| compound | space group | case | theory | result | measured |
|---|---|---|---|---|---|
| Rb2Mg2AsP | #187 | - | DFT-HSE06 | theoretical least direct gap 1.41 eV | - |
| TlVF3 | #194 | - | r²SCAN+rVV10 | volume 14.9 Å³ per atom | - |
| TaRe2Te3 | #6 | - | r²SCAN+rVV10 | net moment 0.00 μB per atom | - |
| K2NaTlBi2 | #72 | - | r²SCAN+rVV10 | volume 36.1 Å³ per atom | - |
| La2NiPt | #38 | - | isotropic Eliashberg theory in PBEsol | superconducting temperature by isotropic Eliashberg theory 0.6 K | - |
| rock-salt CsF | Fm-3m | - | DD-r²SCANH with spin-orbit coupling | theoretical band gap 10.15 eV | band gap 9.9 eV (rocksalt) |
| La6InGa | #187 | - | r²SCAN+rVV10 | energy of formation -0.37 eV per atom | - |
| NaCd2InTe4 | #82 | - | DFT-HSE06 | theoretical least direct gap 1.60 eV | - |
| Li3CuB2 | #156 | - | DFT-r2SCAN | density 2.37 g/cm³; cohesive energy 3.53 eV/atom; states at Fermi level 0.22 per eV per atom | - |
| wurtzite MgS | P63mc | - | PBEsol, harmonic | lowest optical phonon at Γ (negative if imaginary) by PBEsol 85 cm⁻¹; highest phonon at Γ without the LO shift by PBEsol 337 cm⁻¹; lowest phonon among the waves that double the cell (negative if imaginary) by PBEsol 64 cm⁻¹; most imaginary phonon (negative, or 0 if there is none) by PBEsol 0 cm⁻¹; top of the phonon spectrum by PBEsol 426 cm⁻¹; mean phonon frequency by PBEsol 242 cm⁻¹ | MgS (Fm-3m): highest zone-centre phonon 240 cm⁻¹ (infrared spectroscopy) |
| CsMgIrF6 | #74 | gap: HSE06, wavelength: 589, thickness: 500 | an independent-particle absorption spectrum (r²SCAN, shifted to HSE06's gap) | Abbe number 42.7 | - |
| AgCuAl | Imm2 | +3% uniaxial strain along [001], other dimensions held | MACE-MPA-0 (machine-learned potential) | energy relative to the unstrained cell 4.830 meV/atom; uniaxial stress, positive in tension 3.335 GPa | - |
| LiC6 | P6/mmm | (10-10) surface, 3.7 Å film | PBE+D3(BJ) | theoretical band gap 0.00 eV | bulk LiC6 (P6/mmm): band gap 0 eV (a metal, no gap) |
| RbGd2F7 | #63 | - | DFT-PBE | net moment 0.00 μB per atom | - |
| RbAu | #221 | - | DFT-HSE06 | theoretical least direct gap 1.62 eV; theoretical band gap with spin-orbit coupling 0.13 eV | - |
| Zr2N2S | P-3m1 | +1.5% biaxial strain in the (0001) plane | CHGNet 0.3.0 (machine-learned potential) | energy relative to the unstrained cell 4.222 meV/atom; mean in-plane stress, positive in tension 2.914 GPa | - |
| MnOF | P41212 | - | r²SCAN+U | energy above competing phases 17 meV/atom | - |
| CaMg2GaN3 | #160 | - | DFT-r2SCAN | volume 12.6 Å³ per atom | - |
| BaRh2P2 | I4/mmm | - | DFT-r2SCAN | volume 19.8 Å³ per atom | - |
| orthorhombic LiMnO2 | - | u: 9.0, double counting: following, kelvin: 600 | PBEsol+DMFT at 600 K with U = 9 eV | magnetic ions' share of the states at the poorer edge of the gap by DMFT, taken as 0 if there is no gap or a wide band sets it 56 % | - |
| Na2Ni12As7 | #174 | double counting: fixed, kelvin: 600 | PBEsol+DMFT at 600 K with a fixed double counting | magnetic ions' share of the states at the poorer edge of the gap by DMFT, taken as 0 if there is no gap or a wide band sets it 0.0 % | - |
| Ti2ZrS3Se3 | #156 | - | rev-vdW-DF2 | lattice constant a 3.535 Å; lattice constant c 17.72 Å | - |
| LiTaIrIn | #216 | start: HSE06 | GW (G0W0@HSE06) | theoretical band gap 1.26 eV | - |
| TlCr5Te2Se6 | C2/m | - | DFT-PBE | net moment 0.00 μB per atom | - |